First-principles data

Within vdW-DF3-opt2, MgHgI2 (space group P63/mmc) is found to have a V/N of 41 Å³/atom.

Cr5Mn3W4Ge2Si2 (space group Fmm2, no. 42) was studied in PBEsol, where its V/N equals 13 Å³/atom.

NiCoZr2 (space group Amm2, no. 38) was studied in r²SCAN, where its V/N equals 16 Å³/atom.

InFe2 (space group P-3m1, no. 164) was studied in HSE06, where its V/N equals 15 Å³/atom.

MoN9 (space group I4/m, no. 87) was studied in r²SCAN, where its V/N equals 17 Å³/atom.

AlCoMoW (space group F-43m, no. 216) was studied in PBEsol, where its V/N equals 14 Å³/atom.

SnMgCu2S4 (space group I-4, no. 82) was studied in CHGNet 0.3.0 (machine-learned potential), where its V/N equals 21 Å³/atom.

Within r²SCAN, Ga2Zn3CdAg2S8 (space group P1, no. 1) (under 2 GPa) is found to have a V/N of 21 Å³/atom.

Within PBEsol, Sr2SO (space group Pmma) is found to have a V/N of 21 Å³/atom.

Within MACE-MPA-0 (machine-learned potential), Cu2GeSSe2 (space group Cmc21, no. 36) (+1.2% equibiaxial strain in (010)) is found to have a V/N of 21 Å³/atom.

Within r2SCAN+rVV10, GdLa2Sb3 (space group P-3m1, no. 164) is found to have a V/N of 33 Å³/atom.

Within r²SCAN, InZr16C8Te7 (space group P-6m2, no. 187) is found to have a V/N of 18 Å³/atom.

Within r2SCAN+D3(BJ), C14H14N4O6 (space group P-1, no. 2) (uniaxial strain ε = -1.2% along [010]) is found to have a V/N of 9 Å³/atom. Measurements on unstrained C14H14N4O6 (P-1) find a volume of 9.08 Å³/atom (100 K, diffraction).

Within r²SCAN, CaAg2 (space group P6/mmm) is found to have a V/N of 23 Å³/atom. Experiment gives CaAg2 (Imma) a volume of 23.05 Å³/atom (diffraction).

Within r2SCAN+rVV10, GeH2I2 (space group C2/m, no. 12) is found to have a V/N of 28 Å³/atom.

W3Rh5 (space group Amm2) (at 3 GPa) was studied in HSE06, where its V/N equals 14 Å³/atom.

Ni2Sr2KO6 (space group C2/c, no. 15) was studied in r2SCANh, where its V/N equals 13 Å³/atom.

SrLa2Ni (space group C2/m) was studied in r²SCAN, where its V/N equals 38 Å³/atom.

Sn3SeTe2 (space group C2/c, no. 15) (-1.6% equibiaxial strain in (001)) was studied in r²SCAN, where its V/N equals 30 Å³/atom.

Within OFR2, OsTe2 (space group Pa-3, no. 205) is found to have a V/N of 22 Å³/atom. Experiment gives it a volume of 21.81 Å³/atom (diffraction).

Within r²SCAN, a disordered solid solution of Ti0.25Hf0.75P2 (space group Pnma, no. 62) is found to have a V/N of 16 Å³/atom.

Within r²SCAN, Cu3GeBr2F6 (space group C2/m, no. 12) is found to have a V/N of 15 Å³/atom.

C16H12ClNOS (space group P-1, no. 2) was studied in r2SCAN+rVV10, where its V/N equals 11 Å³/atom.

A disordered solid solution of Sc2Ge1.8Si0.2O7 (space group C2/m, no. 12) was studied in r²SCAN, where its V/N equals 12 Å³/atom.